Calculated properties

| Formula | Space group | Case | Functional | Predicted energy of the 5d–4f luminescence of Ce³⁺ [eV] |
|---|---|---|---|---|
| AlB2LaO6 | #148 | - | an estimate of Ce³⁺'s light (r2SCAN+U ΔSCF and a learned potential's force constants, scaled to measurement) | 3.76 |
| CaLa5N21OSi12 | #1 | - | an estimate of Ce³⁺'s light (r2SCAN+U ΔSCF and a learned potential's force constants, scaled to measurement) | 2.34 |
| Ba4HfO6 | #167 | - | an estimate of Ce³⁺'s light (r2SCAN+U ΔSCF and a learned potential's force constants, scaled to measurement) | 1.92 |
| Al3LaO7Sr | #35 | - | an estimate of Ce³⁺'s light (r2SCAN+U ΔSCF and a learned potential's force constants, scaled to measurement) | 3.35 |
| BaO3Th | #62 | site: Th | an estimate of Ce³⁺'s light (r2SCAN+U ΔSCF and a learned potential's force constants, scaled to measurement) | 2.65 |
| BaCa3Mg8N8 | #164 | - | an estimate of Ce³⁺'s light (PBEsol ΔSCF and a learned potential's force constants, scaled to measurement) | 1.60 |